Simulation summary

With DFT (LDA), we obtain for cubic TiFeTe in #216 an atomic volume of 16.0 Å^3/atom.

Calculations on rhombohedral Ti₃NbV₈ in #160 with DFT (r2SCAN) yield an atomic volume of 15.0 Å^3/atom.

Calculations on rhombohedral Rb₂TlScF₆ in #148 with DFT (r2SCAN) yield an atomic volume of 19.3 Å^3/atom.

Calculations on trigonal Sn₃Ge₂Si₇ in #156 (+2% biaxial strain in the (11-20) plane) with DFT (PBEsol) yield an atomic volume of 24.5 Å^3/atom.

Calculations on Na5AuCl4 in C2/m with PET-MAD-S 1.6 (machine-learned potential) yield an atomic volume of 22.8 Å^3/atom.

Calculations on orthorhombic YCoAl in #62 with DFT (r2SCAN) yield an atomic volume of 18.4 Å^3/atom.

Calculations on cubic Rb₂LiBiCl₆ in #225 with r²SCAN+rVV10 yield an atomic volume of 28.0 Å^3/atom.

With DFT (PBEsol), we obtain for orthorhombic IrNi₅ in #38 an atomic volume of 11.2 Å^3/atom.

With DFT (r2SCAN), we obtain for monoclinic LiSiGeAs₃ in #9 an atomic volume of 22.2 Å^3/atom.

Calculations on bcc V (started as bcc) with DFT (LDA) yield an atomic volume of 12.5 Å^3/atom. In experiments on V (Im-3m), the volume is 13.88 Å³/atom (diffraction).

With hybrid DFT (HSE06), we obtain for orthorhombic Sc₄SbS₂ in #63 (-3% biaxial strain in the (001) plane) an atomic volume of 19.6 Å^3/atom.

With DFT (r2SCAN), we obtain for orthorhombic TiNiCu₄Al₂ in #47 (+2% biaxial strain in the (010) plane) an atomic volume of 13.0 Å^3/atom.

Calculations on monoclinic CaPd₃Al in #8 with DFT (r2SCAN) yield an atomic volume of 18.0 Å^3/atom.

Calculations on Sr2Ac4O5S3 in R-3m with DFT (r2SCAN) yield an atomic volume of 22.1 Å^3/atom.

Calculations on cubic ScCoRuSi in #216 with DFT (r2SCAN) yield an atomic volume of 13.1 Å^3/atom.

Calculations on orthorhombic Ba₄Ru₃O₁₀ in #64 with PBE0 yield an atomic volume of 14.7 Å^3/atom.